Simulation summary

According to DFT (r2SCAN), trigonal Li₃CmBi₂ (P3̄m1) has a lightness (L*) of 71, a CIELAB a* (+ red, − green) of 1, a CIELAB b* (+ yellow, − blue) of -2 and a CIELAB chroma of 2. According to DFT (r2SCAN), Sc3NS2 (P-3m1) has an absolute value of the nuclear quadrupole coupling constant of sulfur of 3.29 MHz and a highest nuclear quadrupole resonance frequency of sulfur of 1.65 MHz. According to DFT (r2SCAN), CaPd4As3 (P4/mmm) has an ε_2^inter(3 eV) of 9.3 and an ε_2^inter(5 eV) of 5.6. At the DFT (r2SCAN) level, hexagonal NbRuSn (P6̄2m) shows a PDOS(E_F) of niobium 4d orbitals per eV per atom of Nb of 0.56, a PDOS(E_F) of ruthenium 4d orbitals per eV per atom of Ru of 0.43, a PDOS(E_F) of tin 5s orbitals per eV per atom of Sn of 0.004 and a PDOS(E_F) of tin 5p orbitals per eV per atom of Sn of 0.12. At the DFT (r2SCAN) level, orthorhombic Y₃Pt₄Si₄ (Immm) shows a calculated energy band gap of 0.00 eV. At the DFT (PBEsol) level, NdScSi (I4/mmm) (remark: doubtful) shows an enthalpy of formation of -0.54 eV per atom. According to SOGGA, rhombohedral YInSe₂ (R3̄m) has an isotropic shear modulus μ (Hill approximation) of 26.14 GPa, a modulus of elasticity (Hill average) of 65.25 GPa, an elastic stiffness constant C11 of 74.72 GPa, an elastic stiffness constant C12 of 19.43 GPa and an elastic stiffness constant C13 of 29.67 GPa. At the r2SCAN with HSE06's shift level, melt-quenched amorphous 72.4Ta₂O₅·27.6SiO₂ (remark: a learned potential made the glass) shows a calculated Tauc gap of 4.797 eV and an optical constant n at 633 nm of 1.947. At the r2SCAN+rVV10 with HSE06 band edges level, cubic C(110) grown on half-Heusler LiZnN(110) shows a band offset VBM(film) − VBM(substrate) of 1.00 eV and a band offset CBM(film) − CBM(substrate) of 4.41 eV. According to DFT (r2SCAN), Ta2Rh3Ir3 (Pmmm) has an ε_2^inter(3 eV) of 37 and an ε_2^inter(5 eV) of 12. At the DFT (r2SCAN) level, trigonal LiInSnF₆ (P3̄1c) shows an E_above_hull of 57 meV atom⁻¹, a crystal binding energy relative to isolated atoms of 4.10 eV per atom, a calculated density of 4.57 g/cc and a SOC-corrected formation energy of -2.707 eV per atom. According to PET-OMAD-S (machine-learned potential), tetragonal TiMo₃ (P4/mmm) has an isotropic shear modulus μ (Hill approximation) of 59.05 GPa, a modulus of elasticity (Hill average) of 162.2 GPa, an elastic stiffness constant C11 of 285.7 GPa, an elastic stiffness constant C12 of 198.5 GPa, an elastic stiffness constant C13 of 151.9 GPa and an elastic stiffness constant C33 of 338.2 GPa. According to r2SCAN+rVV10, P63/mmc WB2(0001) on I-42m Zr3GeO8(101) has a shortest distance across the interface of 2.05 angstrom and an interface dipole potential of 1.65 eV. According to r2SCAN+rVV10, amorphous Hf62Si38 oxide (remark: a learned potential made the glass) has a mass density (ρ) of 6.75 g/cc. At the r2SCAN+rVV10 with HSE06 band edges level, chalcopyrite CaGeN₂(101) grown on monoclinic SrGa₄O₇(100) shows a band offset VBM(film) − VBM(substrate) of 1.33 eV and a band offset CBM(film) − CBM(substrate) of 0.96 eV. According to DFT (r2SCAN), orthorhombic AuInSn₂ (Cmcm) has a total DOS at the Fermi energy calculated with SOC of 0.41 per eV per atom. According to r2SCAN with HSE06 band edges, Sb_Te in monoclinic Ag₆W₃O₈(TeO₃)₄ (C2/c) (site 8f at 0.23 0.37 0.65, in equilibrium with the phases into which the crystal would decompose) (remark: further charges may be stable) has a formation energy at the VBM for charge state 0 of 1.77 eV and a formation energy at the VBM for charge state -1 of 2.69 eV. At the DFT (PBEsol) level, hexagonal Mo₄GaGeC₂ (P6̄m2) shows a mean atomic volume of 13.0 Å³ per atom. At the r2SCAN+rVV10 level, fcc Ag(100)/cubic Li₂S(111) (remark: this method failed a lab check: work of separation) shows a work of separation W_sep of 0.575 J/m². At the r2SCAN+U shifted to the HSE06 gap level, trigonal CaFePoO₆ (P3̄1c) shows a calculated onset energy in excess of the band gap E_g of 0.13 eV, an optical absorption coefficient for vertical transitions at a wavelength of 589 nm of 4.7 per μm and a maximum theoretical PV efficiency for a 0.5-micrometer-thick absorber (direct absorption only) of 16.6 %. According to DFT (r2SCAN), Y7S8 (Fm-3m) has a d_NN(Y–S) of 2.75 angstrom. At the HSE06 + spin-orbit coupling level, the junction between Si₀.₇₁₈₇₅Ge₀.₂₅Sn₀.₀₃₁₂₅ and SiSn (Sn fraction 0.0625) on a (110) Si substrate shows a band offset CBM(second layer) − CBM(first layer) of -0.076 eV, a band offset VBM(first layer) − VBM(second layer) of 0.120 eV, a calculated energy gap of the first layer of 0.734 eV and a calculated energy gap of the second layer of 0.778 eV. According to HSE06 + spin-orbit coupling, positive charge carriers (holes) in trigonal Mo₂TeSe₂S (P3m1) has a Seebeck coefficient S at T = 300 K and doping concentration 1e+20 cm⁻³ of 18 μV/K and a Seebeck coefficient S at T = 300 K and doping concentration 1e+21 cm⁻³ of 26 μV/K. At the r2SCAN+rVV10 level, cubic LaZn(110)/cubic Si(110) (remark: this method failed a lab check: work of separation) shows a work of separation W_sep of 2.83 J/m². At the rev-vdW-DF2 level, trigonal CdSb₄Te₇ (P3̄m1) shows an enthalpy of formation of -0.16 eV per atom. At the DFT (r2SCAN) level, tetragonal Mg₃B₇O₁₃S (I4̄c2) shows an E_above_hull of 43 meV atom⁻¹, a crystal binding energy relative to isolated atoms of 6.27 eV per atom and a calculated density of 2.95 g/cc. According to DFT (r2SCAN), rhombohedral Cd₂Zn₃S₂Te₃ (R3m) (at 0.5 GPa) has a lowest zone-center optical phonon frequency (negative if imaginary) of 24.66 1/cm. At the DFT (r2SCAN) level, tetragonal ZrO₂ shows a unit-cell edge length a of 3.603 angstrom, a cell length c of 5.226 angstrom, a calculated density of 6.032 g/cc, a mean distance to the closest neighbouring atom of 2.077 angstrom, a minimum first-shell coordination distance d_min of O of 2.077 angstrom and a maximum first-shell bond length around oxygen of 2.077 angstrom. When ZrO2 (P42/nmc) is measured, a = 3.596, c = 5.177 Å (diffraction) and the density is 6.1 g/cm³ (tetragonal, theoretical density). At the r2SCAN+rVV10 level, the Nb₂O₅(100)–Pd(001) interface (remark: this method failed a lab check: a work of adhesion's change between two substrates) shows a work of separation W_sep of 1.21 J/m², a work of adhesion (lesser of the work of separation and twice the metal surface energy) of 1.21 J/m² and a Young contact angle θ_Y of 115 degrees. At the DFT (r2SCAN) level, a tetragonal Sc₅Pd₄Zn(110) slab (P4/mmm) (6.9 Å film) shows a DOS within ~0.2 eV of E_F of 0.772 states/eV per atom. According to DFT (r2SCAN), tetragonal BaNiPdSb₂ (I4̄m2) has an antimony electric field gradient (V_zz) of 21.4 ×10²¹ V/m², a Sb-site field-gradient asymmetry parameter of 0.15, an absolute value of the nuclear quadrupole coupling constant of antimony of 281 MHz and a highest nuclear quadrupole resonance frequency of antimony of 84.1 MHz. According to r2SCAN+rVV10, orthorhombic Ca₃P (Pnma) has a PDOS(E_F) of calcium 3d orbitals per eV per atom of Ca of 0.25 and a PDOS(E_F) of phosphorus 3p orbitals per eV per atom of P of 0.065.